| formula | symmetry | system | method | result | lab value |
|---|---|---|---|---|---|
| 2H-SiC | - | - | GGA-PBEsol | elastic constant C33 546.8 GPa; elastic constant C44 150.5 GPa; ν_VRH 0.173; Vickers hardness HV from an empirical formula 27.98 GPa; longitudinal sound velocity vl (polycrystalline) 12.07 km s⁻¹; transverse sound velocity vt of the polycrystalline aggregate 7.587 km s⁻¹ | SiC (phase not stated): Knoop hardness = 2480 kgf/mm² (single crystal), longitudinal speed of sound = 13.06 km/s (approximate), transverse speed of sound = 7750 m/s (ceramic, ultrasonic pulse-echo); SiC (α (mainly 6H), P63mc): Poisson's ratio = 0.16 (ceramic, pressureless sintered with B, residual graphite, density 3.163 g/cm3, ultrasonic wave speeds) |
| TaWGe4 | P4/mmm | - | GGA-PBEsol | elastic constant C33 374.3 GPa; elastic constant C44 171.3 GPa; orientationally averaged unscreened plasma frequency 4.052 eV; in-plane Drude plasma frequency 4.556 eV; c-axis unscreened plasma energy 2.785 eV; directionally averaged resistivity–mean free path product 19.23 10⁻¹⁶ Ω m² | - |
| dolomite MgCaC2O6 | R-3, no. 148 | - | GGA-PBEsol | elastic constant C33 110.8 GPa; elastic constant C44 41.04 GPa; ν_VRH 0.295; longitudinal sound velocity vl (polycrystalline) 7.397 km s⁻¹; transverse sound velocity vt of the polycrystalline aggregate 3.990 km s⁻¹; Debye temperature ΘD from the average sound velocity 603.1 K | C33 = 112.8 GPa (ultrasonic), C44 = 39.8 GPa (dolomite, 298 K), Poisson's ratio = 0.3 (dolomite), longitudinal speed of sound = 7.05 km/s (dolomite, isotropic polycrystalline average), transverse speed of sound = 3.96 km/s (dolomite, isotropic polycrystal average), Debye temperature = 602.5 K (single crystal, 298 K, from elastic constants, Hill average from single-crystal elastic constants, ultrasonic pulse) |
| trigonal HfSiC2 | P3m1, no. 156 | (0001) biaxial strain, ε = +0.8% | GGA-PBEsol | elastic constant C33 217.9 GPa; elastic constant C44 50.72 GPa; strain energy Es 1.124 meV atom⁻¹; half-trace of the in-plane stress tensor (compression negative) 1.874 GPa; ν_VRH 0.332; longitudinal sound velocity vl (polycrystalline) 5.830 km s⁻¹ | - |
| hexagonal yttrium scandium boride YSc3B8 | P6/mmm, no. 191 | - | GGA-PBEsol | elastic constant C33 370.5 GPa; elastic constant C44 181.6 GPa; highest Γ-point phonon frequency of the simulation cell 776.2 cm⁻¹; formation energy referenced to the P6/mmm phases of YB2 and ScB2 23.14 meV atom⁻¹; ν_VRH 0.131; longitudinal sound velocity vl (polycrystalline) 10.33 km s⁻¹ | - |
| alpha-MgH2 | P4_2/mnm, no. 136 | - | GGA-PBEsol | elastic constant C33 133.7 GPa; elastic constant C44 36.68 GPa; ν_VRH 0.239; longitudinal sound velocity vl (polycrystalline) 8.124 km s⁻¹; transverse sound velocity vt of the polycrystalline aggregate 4.756 km s⁻¹; Debye temperature ΘD from the average sound velocity 728.7 K | - |
| rhombohedral scandium indium nitride ScInN2 | R3m, no. 160 | (0001) biaxial strain, ε = +1.6% | GGA-PBEsol | elastic constant C33 205.8 GPa; elastic constant C44 39.39 GPa; strain energy Es 6.184 meV atom⁻¹; half-trace of the in-plane stress tensor (compression negative) 4.167 GPa; ν_VRH 0.337; longitudinal sound velocity vl (polycrystalline) 6.094 km s⁻¹ | - |
| tetragonal W2GeSi3 | P4mm, no. 99 | - | GGA-PBEsol | elastic constant C33 503.2 GPa; elastic constant C44 197.3 GPa; orientationally averaged unscreened plasma frequency 2.772 eV; in-plane Drude plasma frequency 2.608 eV; c-axis unscreened plasma energy 3.072 eV; directionally averaged resistivity–mean free path product 44.99 10⁻¹⁶ Ω m² | - |
| trigonal Bi2O2S | P-3m1, no. 164 | - | GGA-PBEsol | elastic constant C33 160.0 GPa; elastic constant C44 60.00 GPa; ν_VRH 0.319; longitudinal sound velocity vl (polycrystalline) 4.338 km s⁻¹; transverse sound velocity vt of the polycrystalline aggregate 2.238 km s⁻¹; Debye temperature ΘD from the average sound velocity 283.7 K | - |
| tetragonal CsAuCl3 perovskite | I4/mmm | - | GGA-PBEsol | elastic constant C33 34.44 GPa; elastic constant C44 4.78 GPa; ν_VRH 0.313; longitudinal sound velocity vl (polycrystalline) 2.291 km s⁻¹; transverse sound velocity vt of the polycrystalline aggregate 1.195 km s⁻¹; Debye temperature ΘD from the average sound velocity 129.5 K | - |
| matlockite-type BaFI | P4/nmm, no. 129 | - | GGA-PBEsol | elastic constant C33 34.86 GPa; elastic constant C44 21.39 GPa; ν_VRH 0.284; longitudinal sound velocity vl (polycrystalline) 3.170 km s⁻¹; transverse sound velocity vt of the polycrystalline aggregate 1.742 km s⁻¹; Debye temperature ΘD from the average sound velocity 190.3 K | C33 = 31.9 GPa (sound velocities), C44 = 19.2 GPa (sound velocities) |
| layered RhLiO2 | - | (0001) biaxial strain, ε = -1% | GGA-PBEsol | elastic constant C33 169.2 GPa; elastic constant C44 37.08 GPa; strain energy Es 1.874 meV atom⁻¹; half-trace of the in-plane stress tensor (compression negative) -3.079 GPa; ν_VRH 0.332; longitudinal sound velocity vl (polycrystalline) 5.677 km s⁻¹ | - |
| CuAu-ordered AlGaN2 | P-4m2, no. 115 | (001) biaxial strain, ε = -0.5% | GGA-PBEsol | elastic constant C33 285.1 GPa; elastic constant C44 161.9 GPa; strain energy Es 0.554 meV atom⁻¹; ν_VRH 0.265; longitudinal sound velocity vl (polycrystalline) 8.552 km s⁻¹; transverse sound velocity vt of the polycrystalline aggregate 4.836 km s⁻¹ | - |
| ScGaN2 | R-3m | - | GGA-PBEsol | elastic constant C33 427.9 GPa; elastic constant C44 83.40 GPa; ν_VRH 0.295; longitudinal sound velocity vl (polycrystalline) 7.888 km s⁻¹; transverse sound velocity vt of the polycrystalline aggregate 4.252 km s⁻¹; Debye temperature ΘD from the average sound velocity 649.4 K | - |
| K2O6BrCl | R3m | - | GGA-PBEsol | elastic constant C33 18.49 GPa; elastic constant C44 13.35 GPa; highest Γ-point phonon frequency of the simulation cell 889.8 cm⁻¹; formation energy referenced to the R3m phases of KO3Br and KO3Cl 7.712 meV atom⁻¹; ν_VRH 0.230; longitudinal sound velocity vl (polycrystalline) 3.435 km s⁻¹ | - |
| tetragonal NbTi2CN2 | I4mm, no. 107 | - | GGA-PBEsol | elastic constant C33 595.4 GPa; elastic constant C44 159.9 GPa; orientationally averaged unscreened plasma frequency 6.793 eV; in-plane Drude plasma frequency 7.850 eV; c-axis unscreened plasma energy 3.896 eV; directionally averaged resistivity–mean free path product 8.164 10⁻¹⁶ Ω m² | - |
| CdAlGaSe4 | I-4 | - | DFT-LDA | elastic constant C33 58.67 GPa; elastic constant C44 33.57 GPa; highest Γ-point phonon frequency of the simulation cell 365.7 cm⁻¹; ν_VRH 0.271; longitudinal sound velocity vl (polycrystalline) 3.767 km s⁻¹; transverse sound velocity vt of the polycrystalline aggregate 2.111 km s⁻¹ | - |
| trigonal AlBaSiH | P3m1, no. 156 | uniaxial strain ∥ [0001]: -2.4% | GGA-PBEsol | elastic constant C33 64.62 GPa; elastic constant C44 48.57 GPa; strain energy Es 2.117 meV atom⁻¹; uniaxial stress (tension positive) -1.332 GPa; ν_VRH 0.192; longitudinal sound velocity vl (polycrystalline) 5.313 km s⁻¹ | - |
| LaNi2P2 | I4/mmm | - | GGA-PBEsol | elastic constant C33 182.8 GPa; elastic constant C44 110.5 GPa; ν_VRH 0.244; longitudinal sound velocity vl (polycrystalline) 5.973 km s⁻¹; transverse sound velocity vt of the polycrystalline aggregate 3.473 km s⁻¹; Debye temperature ΘD from the average sound velocity 466.1 K | Debye temperature = 426 K (ThCr2Si2-type body-centred tetragonal, ceramic, calorimetric, low-temperature heat capacity) |
| HfWMoC3 | P3m1 | - | GGA-PBEsol | elastic constant C33 502.3 GPa; elastic constant C44 203.6 GPa; orientationally averaged unscreened plasma frequency 5.272 eV; in-plane Drude plasma frequency 5.356 eV; c-axis unscreened plasma energy 5.099 eV; directionally averaged resistivity–mean free path product 8.866 10⁻¹⁶ Ω m² | - |
| scheelite-type ZrSiO4 | - | - | GGA-PBEsol | elastic constant C33 342.3 GPa; elastic constant C44 94.72 GPa; ν_VRH 0.304; longitudinal sound velocity vl (polycrystalline) 8.679 km s⁻¹; transverse sound velocity vt of the polycrystalline aggregate 4.608 km s⁻¹; Debye temperature ΘD from the average sound velocity 716.7 K | ZrSiO4 (metamict zircon): transverse speed of sound = 4.086 km/s (298 K, metamict, Hill average of single-crystal constants, ultrasonic pulse); ZrSiO4 (zircon, I41/amd): Poisson's ratio = 0.25 (298 K), Debye temperature = 725 K (from elastic constants set iii); ZrSiO4 (zircon, metamict): longitudinal speed of sound = 8.308 km/s (single crystal, 298 K, metamict (radiation-damaged), Hill average from single-crystal elastic constants, ultrasonic pulse) |
| hexagonal nickel antimonide NiSb | P6_3/mmc, no. 194 | fixed NiAs cell | GGA-PBEsol | elastic constant C33 384.1 GPa; elastic constant C44 166.5 GPa; largest on-site spin moment 0.000 Bohr magnetons; ν_VRH 0.370; longitudinal sound velocity vl (polycrystalline) 6.269 km s⁻¹; transverse sound velocity vt of the polycrystalline aggregate 2.844 km s⁻¹ | - |
| AlB2-type TiB2 | P6/mmm | - | GGA-PBEsol | elastic constant C33 473.8 GPa; elastic constant C44 275.2 GPa; ν_VRH 0.121; longitudinal sound velocity vl (polycrystalline) 11.67 km s⁻¹; transverse sound velocity vt of the polycrystalline aggregate 7.665 km s⁻¹; Debye temperature ΘD from the average sound velocity 1230 K | C33 = 440 GPa (single crystal), C44 = 262.6 GPa (single crystal, 300 K), Poisson's ratio = 0.11 (AlB2 type), longitudinal speed of sound = 11.21 km/s (ceramic, hot pressed, 98.5% TiB2, zero void fraction), transverse speed of sound = 7431 m/s, or 7.431 km/s (ceramic), Debye temperature = 807 K (calorimetric, low-temperature heat capacity) |
| NbC | P63/mmc | - | r2SCAN meta-GGA | elastic constant C33 596.9 GPa; elastic constant C44 75.33 GPa; orientationally averaged unscreened plasma frequency 5.425 eV; in-plane Drude plasma frequency 4.104 eV; c-axis unscreened plasma energy 7.390 eV; directionally averaged resistivity–mean free path product 9.994 10⁻¹⁶ Ω m² | - |
| WMoGe2Si2 | P4/mmm | - | GGA-PBEsol | elastic constant C33 450.2 GPa; elastic constant C44 182.4 GPa; orientationally averaged unscreened plasma frequency 2.597 eV; in-plane Drude plasma frequency 2.381 eV; c-axis unscreened plasma energy 2.983 eV; directionally averaged resistivity–mean free path product 46.29 10⁻¹⁶ Ω m² | - |
| tetragonal B2NP | P-4m2, no. 115 | uniaxial strain ∥ [001]: +0.5% | GGA-PBEsol | elastic constant C33 504.2 GPa; elastic constant C44 245.7 GPa; strain energy Es 0.293 meV atom⁻¹; uniaxial stress (tension positive) 2.279 GPa; ν_VRH 0.144; longitudinal sound velocity vl (polycrystalline) 12.66 km s⁻¹ | - |
| trigonal AlBaGeH | P3m1, no. 156 | at 8 GPa | GGA-PBEsol | elastic constant C33 80.44 GPa; elastic constant C44 67.56 GPa; ν_VRH 0.230; longitudinal sound velocity vl (polycrystalline) 5.283 km s⁻¹; transverse sound velocity vt of the polycrystalline aggregate 3.127 km s⁻¹; Debye temperature ΘD from the average sound velocity 392.4 K | - |
| tetragonal lanthanum rhodium silicide LaRh2Si2 | I4/mmm, no. 139 | - | GGA-PBEsol | elastic constant C33 191.6 GPa; elastic constant C44 102.3 GPa; ν_VRH 0.248; longitudinal sound velocity vl (polycrystalline) 5.791 km s⁻¹; transverse sound velocity vt of the polycrystalline aggregate 3.354 km s⁻¹; Debye temperature ΘD from the average sound velocity 429.9 K | Debye temperature = 330 K |